Simulation summary

NaCl-type KI(100)/tetragonal Ca₂ZnN₂(001) by r2SCAN+rVV10 -> interfacial work of separation 0.337 J/m^2, shortest interfacial contact distance 3.04 Å, potential step due to the interface dipole 0.452 eV
Ra3SrSe4 (Cmmm) by DD-RSH-CAM -> calculated minimum direct band gap 3.683 eV
triclinic C₂₆H₂₄CuF₂N₄O₈ (No. 2) by r2SCAN+rVV10 shifted to the HSE06 gap -> principal refractive index at 589 nm (11° from a) 1.50, refractive index at 51° from [001] at a wavelength of 589 nm 1.80, refractive index at 43° from [001] at a wavelength of 589 nm 1.83
Sc2Ni2Zn (C2/c) by r2SCAN -> spectral width of the indefinite-permittivity range 0.00 eV, mean imaginary part of the interband dielectric function from 800 to 2500 nm 41
tetragonal Zn₅Cu₄Fe (No. 123) by r2SCAN -> ε_2^inter(0.5 eV) 75, ε_2^inter(0.75 eV) 29, ε_2^inter(1 eV) 15, ε_2^inter(1.25 eV) 11, ε_2^inter(1.5 eV) 11, ε_2^inter(2 eV) 11
monoclinic CoCu₂Cl₅ (No. 8) by HSE06 -> largest magnitude of the magnetisation integrated over one Co-centred atomic sphere 2.62 μ_B, largest magnitude of the magnetisation integrated over one Cu-centred atomic sphere 0.35 μ_B, largest magnitude of the magnetisation integrated over one Cl-centred atomic sphere 0.12 μ_B
monoclinic Ag₂La₂O₅ (No. 12), under biaxial strain of -1.5% in the (100) plane by r2SCAN -> cell length a 13.24 Å, cell length b 4.188 Å, unit-cell parameter c 5.149 Å, ρ_calc 7.073 g/cc, average nearest-neighbor distance 2.157 Å, shortest center-to-vertex distance in the La coordination polyhedron 2.396 Å
orthorhombic molybdic oxide (No. 19) by r2SCAN -> atomic volume 15.0 Å3/atom [measured: MoO3 (Pnma): volume = 12.69 Å³/atom (diffraction)]
orthorhombic PtZrGe (No. 62) by r2SCAN -> C44 90.3 GPa, C55 92.8 GPa, C66 99.2 GPa
hexagonal Sr₂NO₆H₃ (No. 189), lithium at the strontium position (Li_Sr) by DD-RSH-CAM (remark: further charges may be stable) -> (0/-) CTL above the VBM 3.01 eV, (0/-) CTL below the CBM 4.52 eV
zinc-blende aluminium phosphide by r2SCAN+rVV10 -> elastic tensor component C33 138 GPa, elastic tensor component C44 66.5 GPa, elastic tensor component C66 66.5 GPa
hexagonal Sn₄GaSb(101̄0) surface (No. 186) by r2SCAN+rVV10 -> E_vac − E_F 4.35 eV
CuZr2S4 (Fd-3m), (111) surface, ending in half a plane of Zr over Cu by r2SCAN -> E_surf 0.77 J/m^2
monoclinic PtPd₃Sr₆ (No. 11) by r2SCAN -> Drude plasma frequency 1.92 eV, r.m.s. Fermi speed 3.39 ×10⁵ m/s, figure of merit ρ_0λ 48.3 ×10⁻¹⁶ Ω m², smallest principal plasma frequency 1.42 eV, maximum Drude plasma frequency 2.32 eV, product of resistivity and electron mean free path along the most favourable axis 36.0 ×10⁻¹⁶ Ω m²
cubic NpCs₂Br₆ (No. 225) by r2SCAN+rVV10 -> energy above the hull (EAH) 0.0 meV atom⁻¹, cohesive energy E_c 3.65 eV atom⁻¹, ρ_calc 4.94 g/cc, ΔE_f with SOC -2.041 eV atom⁻¹ [measured: formation enthalpy = -1682 kJ/mol (298.15 K, selected value of the NEA critical review)]
BaCaMgAs2 (Cmc21) by r2SCAN+rVV10 and r2SCAN -> maximum thickness-shear-mode (TSM) coupling coefficient k² 6.2 %, maximum effective transverse piezoelectric stress constant of a clamped thin film 0.77 C/m2, max. energy harvesting FoM 3.7 GPa
rhombohedral Pu₃InNa₃Se₈ (No. 166) by r2SCAN+rVV10 -> magnitude of the Pu spin magnetic moment with spin-orbit coupling 4.42 μ_B, total spin moment (SOC included) 13.58 μB per formula unit
monoclinic VTiS₃ (No. 11) by r2SCAN -> E_form -1.42 eV atom⁻¹
tetragonal V₂IrO₇ (No. 140) by r2SCAN+rVV10 (remark: the magnetic order is undecided) -> largest site-resolved magnetic moment 0.10 μ_B, μ_0M_s 0.03 T, abs((N_↑ − N_↓)/(N_↑ + N_↓)) at E_F 20 %, magnetic energy difference ΔE = E_other − E_FM (lowest-energy other order) 0.0 meV per magnetic atom
trigonal ScAcTeO₆ (No. 149), -1% [0001] uniaxial strain by HSE06 (remark: without LO-TO splitting) -> highest-frequency Γ mode without LO–TO splitting 723 cm-1
monoclinic Pd₂CoFe₂Ni₂ (No. 6) by PBEsol -> E_form 0.07 eV atom⁻¹
2H-tungsten disulphide (No. 194), complex of a tungsten vacancy and niobium at the tungsten position (V_W–Nb_W) by HSE06 (remark: Nb_W–v_W(-3) may not be converged; shallow levels aren't counted) -> minimum stable charge -3 e
orthorhombic Fe₂YSiC (No. 63) by r2SCAN -> EFG V_zz (Y) 4.70 ×10²¹ V/m², EFG asymmetry (Y) 0.31, EFG V_zz (Fe) 3.36 ×10²¹ V/m², EFG asymmetry (Fe) 0.94, EFG V_zz (Si) 2.07 ×10²¹ V/m², EFG asymmetry (Si) 0.59
LiEuUF8 (I-4) by HSE06 -> largest magnitude of the magnetisation integrated over one Eu-centred atomic sphere 5.88 μ_B, largest magnitude of the magnetisation integrated over one U-centred atomic sphere 1.68 μ_B